Crystal & Space group & System & Functional & Remark & Result & experiment \\
\hline
trigonal CdHgSSe & P3m1, no. 156 & - & Stillinger-Weber (force field) & - & lowest zone-center optical phonon frequency (negative if imaginary) 64.76 cm^-1 & - \\
tetragonal La$_{2}$AlO$_{3}$N & I4mm, no. 107 & - & r2SCAN+D4 & - & volumetric mass density 6.76 g cm⁻³; signed distance to the hull of all other phases (positive above) 40 meV per atom & - \\
tetragonal Zn$_{2}$MoWO$_{8}$ & I-4, no. 82 & - & mBJ & - & hole conductivity effective mass (directional harmonic mean) 3.485 m_e & - \\
monoclinic Li$_{2}$ZrF$_{6}$ & C2/c, no. 15 & - & r²SCAN & - & mean atomic volume 10.2 Å³ per atom & Li2ZrF6 (P-31m): volume 11.09 Å³/atom (diffraction) \\
rhombohedral LiAsTe$_{2}$ & R-3m, no. 166 & - & DD-RSH-CAM with spin-orbit coupling & - & theoretical energy gap 1.07 eV & - \\
monoclinic SrAs$_{2}$ & C2/m, no. 12 & - & a learned potential, on a structure that the potential relaxed and DFT didn't & - & volume after relaxation with a machine-learning interatomic potential instead of DFT 27.39 Å³ per atom; E$_{f}$ (MLIP energy and geometry, not DFT-relaxed) -0.791 eV per atom; MLIP energy above competing phases (MLIP-relaxed structure, no DFT relaxation) 104 meV per atom & - \\
orthorhombic LiBeSbO$_{4}$ & Imma, no. 74 & - & r²SCAN & - & volumetric mass density 5.14 g cm⁻³; signed distance to the hull of all other phases (positive above) 178 meV per atom; cohesive energy E$_{c}$ 4.75 eV per atom & - \\
tetragonal Al$_{6}$Co$_{2}$Ce & P4/mmm & - & r²SCAN & - & volumetric mass density 4.77 g cm⁻³; cohesive energy E$_{c}$ 4.32 eV per atom; DOS at the Fermi level 0.27 per eV per atom & - \\
cubic V$_{3}$P & Pm-3n, no. 223 & - & PBE & - & mean atomic volume 12.3 Å³ per atom & - \\
orthorhombic K$_{2}$PO$_{3}$F & Pnma, no. 62 & uniaxial strain ∥ [100]: -1.2% & r²SCAN & doubtful & hole conductivity effective mass (directional harmonic mean) 3.417 m_e & - \\
monoclinic AgHgSBr & P2/m, no. 10 & - & r2SCAN+rVV10 & - & formation energy from the elements -0.36 eV per atom & - \\
cubic ZnTe & - & uniaxial strain ∥ [111]: +3% & HSE06@PBE & - & theoretical lowest direct bandgap 1.997 eV & unstrained ZnTe (F-43m): band gap 2.26 eV (bulk) \\
trigonal Bi$_{2}$HgO$_{6}$ & P-31m, no. 162 & - & HSE06 & - & magnetic moment 0.00 μB/atom & - \\
tetragonal LaB$_{4}$C$_{2}$ & I4/mmm, no. 139 & - & r²SCAN & - & volumetric mass density 5.52 g cm⁻³; signed distance to the hull of all other phases (positive above) 314 meV per atom; cohesive energy E$_{c}$ 6.46 eV per atom; DOS at the Fermi level 0.12 per eV per atom & - \\
cubic ScPt$_{2}$Sn & Fm-3m, no. 225 & - & MS2 & - & D(E) averaged from about 0.2 eV below to about 0.2 eV above E$_{F}$ 0.487 states/eV per atom; mean Fermi velocity ⟨v$_{F}$⟩ 6.676 10⁵ m/s & - \\
hexagonal ThRuBe & P-62m, no. 189 & - & the learned potential PET-MAD, at its own relaxed structure and not DFT's & - & mean atomic volume of the MLFF-optimized structure 18.12 Å³ per atom; MLFF-predicted E$_{form}$ after MLFF relaxation -0.298 eV per atom; ΔE$_{MLIP}$ vs. competing phases (all phases MLIP-relaxed) 153 meV per atom & - \\
KCO2F & P-421m & - & r²SCAN & - & magnetic moment 0.00 μB/atom & - \\
trigonal ScGaN$_{2}$ & P3m1, no. 156 & -1.5% isotropic strain within the (0001) plane & PBEsol & - & theoretical lowest direct bandgap 2.490 eV & - \\
ZrSi3O8 & Fmm2 & - & MACE-MPA-0 (machine-learned potential) & - & mean atomic volume 21.0 Å³ per atom & - \\
triclinic FeTiO$_{3}$ & P-1, no. 2 & - & r2SCAN+U & - & volumetric mass density 4.74 g cm⁻³; signed distance to the hull of all other phases (positive above) -15 meV per atom & FeTiO3 (ilmenite, R-3): density 4.8 g/cm³ (specific gravity) \\
tetragonal VZrTi$_{2}$N$_{4}$ & P4/mmm, no. 123 & - & PET-OMat-S (machine-learned potential) & - & incompressibility 249 GPa & - \\
triclinic Mn$_{2}$GeO$_{5}$ & P-1, no. 2 & - & r2SCAN+U+rVV10 & the magnetic order is undecided & maximum local moment m$_{max}$ 3.43 μB; saturation magnetisation μ_0M_s 1.16 T; magnetic energy difference ΔE = E$_{other}$ − E$_{FM}$ (lowest-energy other order) 0.1 meV per magnetic atom & - \\
TiGeO4 & P2/c & - & PBEsol & - & mean atomic volume 9.7 Å³ per atom & - \\
monoclinic CrGeO$_{4}$ & Cm, no. 8 & - & r2SCAN+U & - & volumetric mass density 5.55 g cm⁻³; signed distance to the hull of all other phases (positive above) 26 meV per atom; DOS at the Fermi level 0.12 per eV per atom & - \\
Cs2(N3)(OH) & Pnma & - & r²SCAN & - & magnetic moment 0.00 μB/atom & - \\
tetragonal Ti$_{2}$NbRu$_{3}$ & P4/mmm, no. 123 & - & PET-OMAD-S (machine-learned potential) & without LO-TO splitting & maximum zone-center phonon frequency (no LO-TO splitting) 338 cm^-1 & - \\
SmZnGe & P63/mmc & - & PBE & 4f moments left out & magnetic moment 0.00 μB/atom & - \\
hexagonal ZrBeB & P-6m2, no. 187 & - & r²SCAN & - & volumetric mass density 5.23 g cm⁻³; cohesive energy E$_{c}$ 5.86 eV per atom; DOS at the Fermi level 0.35 per eV per atom & - \\
orthorhombic VPO$_{4}$ & Cmcm, no. 63 & - & r2SCAN+U+rVV10 & - & volumetric mass density 3.81 g cm⁻³ & - \\
SrIr3B2 & P6/mmm & - & r²SCAN & - & magnetic moment 0.00 μB/atom & - \\
monoclinic Cs$_{2}$Co$_{2}$O$_{5}$ & C2/m, no. 12 & - & r2SCAN+U & - & theoretical energy gap 1.61 eV & - \\
cubic Ca$_{3}$PbS & Pm-3m, no. 221 & - & r²SCAN & - & mean atomic volume 30.1 Å³ per atom & - \\